Computed values

With r2SCAN+rVV10, we obtain for AuIn24As7Se48 (P1) a ΔHf of -0.49 eV per atom.
Calculations on MgNi2La (R-3m) with HSE06 yield a ΔHf of -0.24 eV per atom.
Calculations on Ag4Ca2Ba2Te3SF4 (I4mm) with mBEEF (remark: doubtful: it includes the strain energy of another functional's geometry) yield a ΔHf of -2.10 eV per atom.
With r2SCAN+rVV10, we obtain for AgMgSn2Te4 (P2/m) a ΔHf of -0.40 eV per atom.
Experimentally, MgV2O6 (C2/m) has a formation enthalpy of -2200 kJ/mol (298 K, Kubaschewski's thermochemical tables). Calculations on MgV2O6 (C2/m) with r2SCAN+rVV10 yield a ΔHf of -2.72 eV per atom.
Calculations on GaZnPt (P6_3/mmc) with r²SCAN yield a ΔHf of -0.42 eV per atom.
In the lab, ZnSeO4 (phase not stated) shows a formation enthalpy of -664.73 kJ/mol (298.15 K, solution calorimetry). Calculations on ZnSeO4 (I-4) with r²SCAN yield a ΔHf of -1.01 eV per atom.
Calculations on Al2RhIr2MnZr2 (P-4m2) with HSE06 yield a ΔHf of -0.83 eV per atom.
Calculations on Zn2PdTi (F-43m) with LDA yield a ΔHf of -0.44 eV per atom.
Calculations on Cs3LiPu2Cl9 (P-3m1) with r2SCAN+U yield a ΔHf of -2.34 eV per atom.
Calculations on V2CoO6 (C2/c) with r2SCAN+U yield a ΔHf of -2.13 eV per atom.
With r2SCAN+rVV10, we obtain for Sc3CeK3Se8 (R-3m) a ΔHf of -1.87 eV per atom.
With PBEsol, we obtain for AlTi3Cu3Co (C222) a ΔHf of -0.11 eV per atom.
With r²SCAN, we obtain for ordered K0.5Na0.5F (R-3m) a ΔHf of -2.90 eV per atom.
In the lab, WAg2O4 (phase not stated) shows a formation enthalpy of -221.2 kcal/mol (298 K). With B3LYP, we obtain for WAg2O4 (Pnn2) a ΔHf of -1.44 eV per atom.
Calculations on V2GdPrO8 (I-4m2) with r²SCAN yield a ΔHf of -3.24 eV per atom.
Calculations on SnCdS2 (P-3m1) with r²SCAN yield a ΔHf of -0.51 eV per atom.
With PBEsol, we obtain for NbCr5 (Cmmm) a ΔHf of 0.08 eV per atom.
Calculations on BiLaO2Se (I4mm) with LDA yield a ΔHf of -2.24 eV per atom.
With r2SCAN+rVV10, we obtain for ordered Hg0.2Cd0.8Te (R3m) a ΔHf of -0.44 eV per atom.
Calculations on NiTeO4 (P2_1/c) with r2SCAN+U yield a ΔHf of -1.22 eV per atom.
Calculations on LaAgO3 (Pm-3m) with RPA@r2SCAN yield a ΔHf of -1.56 eV per atom.
Calculations on Ca2Ru5Ga9 (I4/mmm) with r²SCAN yield a ΔHf of -0.47 eV per atom.
Calculations on RhCoTiSi (Cmmm) (2 + 2 superlattice) with r²SCAN yield a ΔHf of -0.73 eV per atom.